r²SCAN shifted to the HSE06 gap + spin-orbit coupling run on monoclinic bismuth niobate (BiNbO4) (C2) finished: direct absorption onset at α = 1 μm⁻¹ = 3.99 eV, computed excess of the optical onset over the energy gap = 0.46 eV, direct absorption onset at α = 10 μm⁻¹ = 4.33 eV, 589 nm absorption coefficient due to k-conserving transitions = 0.00 per μm, ideal solar cell efficiency η (thickness L = 0.5 μm, direct absorption) = 0.0 %
r2SCAN run on NiIr5 (Amm2) finished: average Bader volume per Ni atom = 9.8 Å3, average Bader volume per Ir atom = 14.5 Å3
r2SCAN run on PrZnSbO (P4/nmm), (102) surface, ending in ZnO over Sb finished: outward displacement of the outermost O atoms relative to the slab centre = -0.20 Å, outward displacement of the outermost Zn atoms relative to the slab centre = -0.37 Å
r²SCAN+rVV10 run on monoclinic Tl4LaF7 (C2/m) finished: E_hull = 132 meV/atom, atomisation energy per atom = 4.30 eV/atom, theoretical density = 7.42 g cm⁻³, ΔH_f (incl. SOC) = -2.589 eV/atom
r2SCAN run on hexagonal LaNi3Sn2 (P-62m) finished: free-carrier plasma energy without interband screening = 2.49 eV, lowest bare plasma energy over all polarisations = 1.68 eV, lowest plasmon energy = 13.80 eV, −ε′/ε″ (633 nm) = 0.12, solar absorptance of an opaque sample = 45 %, T_vis of a 10 nm film = 31 %
PET-OMat-S (machine-learned potential) run on tetragonal LuCoIrGe2 (I-4m2) finished: atomic volume = 17 A^3/atom
r2SCAN run on orthorhombic CaCoC2 (Amm2) finished: net magnetization = 0.0 Bohr magnetons per atom
BEEF-vdW run on rhombohedral gallium(II) sulfide (GaS) (R-3m), shear strain of +2.25% between the [11-20] and [0001] directions finished: computed band gap = 1.6 eV [measured: GaS (3-layer polytype, R-3m): band gap 2.55 eV (film, room-temperature photoluminescence)]
r²SCAN + spin-orbit coupling run on rhombohedral BiAsSe3 (R3m), n-type carriers (remark: The undoped crystal's own electrons and holes change the coefficient by 10 μV/K or more up to 10¹⁸ per cm³ at 600 K and up to 10¹⁹ at 900 K, and the second set's often at heavier doping and lower temperature too. Those values hang on the gap, and on giving electrons and holes the same relaxation time. r2SCAN usually makes a gap too narrow. HSE06 gives these bands a gap of 0.46 eV) finished: maximum PF/τ at 600 K with a Seebeck coefficient of at least 100 μV/K in magnitude = 12 ×10¹⁰ W/(m K² s), maximum PF/τ at 900 K with a Seebeck coefficient of at least 100 μV/K in magnitude = 37 ×10¹⁰ W/(m K² s)
LDA run on orthorhombic SiI3F (Pnma), under 4.5 GPa pressure finished: computed minimum direct band gap = 2.787 eV
r2SCAN run on tetragonal Na2(BF4)F (I4_1/amd) finished: effective mass of electrons in the (001) plane = 0.64 m_e, electron effective mass along c = 0.67 m_e
r²SCAN+rVV10 run on cubic rubidium lead trichloride finished: E_form = -1.7 eV/atom